First-principles data

CsHS$_2$O$_7$ [P$\bar{1}$] by r2SCAN meta-GGA => Fröhlich polaron constant α of conduction electrons 4.51, polaronic binding energy of a conduction electron 170 meV, electron polaron mass 1.8 mₑ, α$_h$ 21.8, mean energy of the longitudinal polar phonons 35 meV
Ag$_8$Se$_6$S [Pm$\bar{3}$] by r²SCAN + spin-orbit coupling => SOC-induced valence-band spin splitting 0.00 meV, VB spin-splitting coefficient α 0.00 eV Å, spin splitting of the conduction band 0.00 meV, spin-splitting strength α in the conduction band 0.00 eV Å
Pt$_2$CoFe$_3$ [P4/mmm] by DFT (PBEsol) => lowest zone-center optical phonon frequency (negative if imaginary) 68.29 cm^-1
dicesium uranyl tetrabromide [P2$_1$/c] by r²SCAN+rVV10 => RMS atomic displacement (O, a axis, 298 K) 0.168 Å, rms displacement u$_{rms}$ of O along [010] at T = 298 K 0.189 Å, r.m.s. amplitude of thermal vibration of O along the c-axis at T = 298 K 0.174 Å, RMS atomic displacement (Br, a axis, 298 K) 0.195 Å, rms displacement u$_{rms}$ of Br along [010] at T = 298 K 0.182 Å, r.m.s. amplitude of thermal vibration of Br along the c-axis at T = 298 K 0.185 Å
Ni$_9$Mn$_2$Hf [P4/mmm] by r2SCAN meta-GGA => bulk modulus K 186 GPa
Pd3Ag2Ga8 [P2/m] by r2SCAN meta-GGA => ħω_p (intraband, unscreened) 5.22 eV, minimum unscreened plasma energy over polarizations 4.50 eV, lowest volume plasmon energy E$_p$ 13.67 eV, −ε′/ε″ (633 nm) 0.51, percentage of solar radiation absorbed by an opaque slab 29 %, luminous transmittance T$_{lum}$ for a 10 nm thin film 18 %
O$_{6}$SrTeV [P-31c, no. 163] by r2SCAN meta-GGA => largest spin magnetic moment in an atom-centered sphere 0.77 Bohr magnetons
CdAg$_2$GeTe$_2$Se$_2$ [C2] by r²SCAN + spin-orbit coupling => r2SCAN E$_g$ w/ SOC 0.24 eV
ScMg2Pt3 [P4/mmm] by r2SCAN meta-GGA => electric field gradient V$_{zz}$ at Sc 1.65 ×10²¹ V/m², asymmetry parameter of the electric field gradient at Sc 0.00, abs(C$_Q$) for Sc 8.76 MHz, highest ν$_{NQR}$(Sc) 1.88 MHz, electric field gradient V$_{zz}$ at Mg 0.45 ×10²¹ V/m², asymmetry parameter of the electric field gradient at Mg 0.00
rhombohedral Ca$_2$Pt$_3$O$_8$ (0001)/4H SiC (0001)A by r²SCAN+rVV10 with HSE06 band edges => VBO (Ca$_2$Pt$_3$O$_8$ relative to SiC) -0.59 eV, CBO (Ca$_2$Pt$_3$O$_8$ relative to SiC) -0.77 eV
cubic scandium(III) oxide [Ia$\bar{3}$], carbon interstitial defect (C$_{i}$) by r²SCAN with HSE06 band edges (remark: further charges may be stable) => E(+/0) - E$_{VBM}$ 3.65 eV, E$_{CBM}$ - E(+/0) 2.05 eV
SiGe (100)–LaRu$_2$ interface by r²SCAN with HSE06 band edges (remark: this method failed its lab check) => electron barrier height 0.57 eV, hole barrier height 0.46 eV
CsCl-type ReTi by r2SCAN meta-GGA => optical reflectivity R at 450 nm 47 %, optical reflectivity R at 550 nm 45 %, optical reflectivity R at 633 nm 43 %, optical reflectivity R at 650 nm 42 %
La3Fe8B6 [Fmmm] by r2SCAN meta-GGA => n(La 5d) per atom summed over filled states 2.3, lanthanum 5d band centre (filled states only, Fermi level at zero) -3.06 eV, n(La 4f) per atom summed over filled states 0.2, lanthanum 4f band centre (filled states only, Fermi level at zero) -2.13 eV, n(Fe 3d) per atom summed over filled states 6.7, iron 3d band centre (filled states only, Fermi level at zero) -2.74 eV
Hg$_2$Cs$_2$Te$_2$S [C2/m] by r²SCAN+rVV10 shifted to the HSE06 gap => theoretical blueshift of the absorption onset from the bandgap 0.38 eV, photon energy hν at the 10 per micron onset of direct absorption 1.87 eV, α$_{direct}$ at λ = 589 nm 12 per μm, η$_{max}$ of an ideal 0.5 μm thick solar cell (direct transitions only) 21.4 %
TiMo2Sn [Ama2], 119Sn Mössbauer spectrum by r2SCAN meta-GGA => Sn Mössbauer isomer shift with respect to CaSnO$_3$ or SnO$_2$ 1.38 mm/s, ΔE$_Q$(Sn) 0.14 mm/s, electric field gradient V$_{zz}$ at Sn 1.48 ×10²¹ V/m², asymmetry parameter of the electric field gradient at Sn 0.99
Sn$_2$CrSr$_3$O$_9$ [C2/m] by r²SCAN+U => formation energy relative to the convex hull 53 meV per atom, density ρ 6.10 g/cm^3, heat of formation with spin-orbit effects included -2.546 eV/atom
tin(IV) sulfide [R$\bar{3}$m], tin self-interstitial (Sn$_{i}$) by DD-RSH-CAM => E(4+/2+) - E$_{VBM}$ 1.69 eV, E$_{CBM}$ - E(4+/2+) 0.96 eV
AlKSeS [C2] by HSE06 hybrid DFT (remark: doubtful: it includes the strain energy of another functional's geometry) => mixing enthalpy with respect to C2 KAlS$_2$ and C2 KAlSe$_2$ 7.247 meV per atom
LaCa$_2$SrSe$_4$ [P2/m] by r²SCAN+rVV10 => luminous transmittance T$_{lum}$ for a 10 nm thin film 92 %, energy width ΔE of the hyperbolic window 0.00 eV, mean imaginary dielectric constant ε₂ due to interband transitions at wavelengths of 800 to 2500 nm 0.75
Lu$_2$NS [P6$_3$/mmc] by r2SCAN meta-GGA => interband ε$_2$ at 3 eV 4.5, interband ε$_2$ at 5 eV 4.2
BiTl$_2$NaF$_6$ [P2$_1$/c] by r2SCAN meta-GGA => formation energy relative to the convex hull 33 meV per atom, cohesive energy per atom 3.66 eV/atom, density ρ 7.01 g/cm^3, heat of formation with spin-orbit effects included -2.280 eV/atom
SrLa2Sc2O7 [I4/mmm] by r2SCAN meta-GGA => heat of formation -3.65 eV/atom
B$_3$N$_3$H$_{12}$ [Pbcm] by r²SCAN+rVV10 => theoretical minimum direct band gap 6.25 eV
potassium fluoroselenite [P2$_1$/m], uniaxially strained by +0.8% along [100] by MACE-MPA-0 (machine-learned potential) => strain energy per atom 0.135 meV per atom, σ$_{uniaxial}$ (tensile > 0) 0.273 GPa
C$_5$H$_4$CuN$_3$O [Pnma] by r²SCAN+rVV10 => G 5.7 GPa, E 15.6 GPa, negative ratio of transverse to axial strain 0.37, density ρ 2.11 g/cm^3, K 20.2 GPa, universal anisotropy index A^U 0.98
single-layer WSe$_2$ with a GaTbO$_3$ overlayer by r2SCAN meta-GGA (remark: a learned potential made the glass; this method failed its lab check) => dielectric film density 6.681 g/cm^3, electronic dielectric constant of the gate insulator 3.603
Al$_4$ZnP$_4$S [R3m] by HSE06 hybrid DFT => theoretical E$_g$^dir 3.174 eV, hole effective mass (harmonic mean over directions) 0.446 mₑ
magnesium indium selenide [P$\bar{4}$2m] by HSE06 hybrid DFT => volume 28.8 Å^3/atom
Ta$_5$P$_4$ [I4/m] by r2SCAN meta-GGA => mean net atomic charge of Ta from Bader analysis 1.04 e, mean net atomic charge of P from Bader analysis -1.31 e
SrC$_2$O$_4$·H$_2$O [P$\bar{1}$] by r2SCAN meta-GGA => electric field gradient V$_{zz}$ at Sr 4.65 ×10²¹ V/m², asymmetry parameter of the electric field gradient at Sr 0.41, abs(C$_Q$) for Sr 34.3 MHz, highest ν$_{NQR}$(Sr) 5.64 MHz
MnCo$_2$Ge [Fm$\bar{3}$m] by r2SCAN meta-GGA => heat of formation -0.27 eV/atom; vs measured: formation enthalpy -126.4 kJ/mol (powder, 298 K, high-temperature direct synthesis calorimetry)